Crystal; Symmetry; Case; Method; Surface electron affinity [eV]; measured
GaAl2As3; Pmn21; (100) surface, 8.0 Å film; r2SCAN+SOC; 4.09; -
Ca5P3F; P63/mcm; (0001) surface, ending in half a plane of Ca2F over Ca3P3, from the bulk band edges; HSE06; 0.87; -
(1 0 0)-oriented Mg3NiO4 surface; Pm-3m; MgNiO2-terminated, with Mg2O2 beneath, from the bulk band edges; r2SCAN+U; 1.54; -
(1 0 1)-oriented TiGeO4 surface; I-4m2; O-terminated, with Ge beneath, from the bulk band edges; r²SCAN; 4.91; -
(0001)-oriented molybdenum ditelluride surface; P6_3mc; Te-terminated, with Mo, Te and Te beneath, from the bulk band edges; HSE06; 3.94; MoTe2 (P63/mmc): surface electron affinity = 4.14 eV (film, 5.6 nm, UPS valence edge combined with the Tauc gap)
(2 1 0)-oriented Ca6HfO8 surface; Fm-3m; O-terminated, with Ca2HfO2 beneath, from the bulk band edges; r²SCAN; 0.69; -
(11-20)-oriented cesium nitrate surface; P3_1; O-terminated, with 2 O and Cs3N3O2 beneath, from the bulk band edges; r²SCAN; 2.19; -
(1 0 0)-oriented C12H8Cl2CoN4S2 surface; P-1; terminated by a half layer of H, with CH (out of C2HS), Cl, a half layer of C, CS, H, C, N, HN, C, C, Co, C, C, HN, N, C, H, H, CS, Cl, 2 C, Cl, H, C, C2HS, 2 C, N, 2 H and CHN beneath, from the bulk band edges; r2SCAN+rVV10; 3.96; -